Experiment gives Nb3Si (cubic, Cu3Au type, Pm-3m, Z = 1) a conventional cell volume of 74.67 Å³.

Experiments find that YbMnSb2 (tetragonal HfCuSi2 type, P4/nmm, 8 atoms per cell, single crystal, 300 K, single-crystal X-ray diffraction) has a conventional cell volume of 202.2 Å³.

Experiments find that CdS (hexagonal, P63mc, Z = 2) has a conventional cell volume of 99.6 Å³.

Experiments find that SnBi4Te7 (P-3m1, Z = 1, powder, X-ray diffraction) has a conventional cell volume of 402 Å³.